Simulation summary

r2SCAN+U gives Tl2Ni2O7 (thallium nickel oxide) (space group C2) a volume of 15.0 Å^3/atom. DFT-PBEsol gives NbNO (space group I41md) a volume of 13.0 Å^3/atom. Experimentally, NbNO (P21/c) has a volume of 10.65 Å³/atom (diffraction).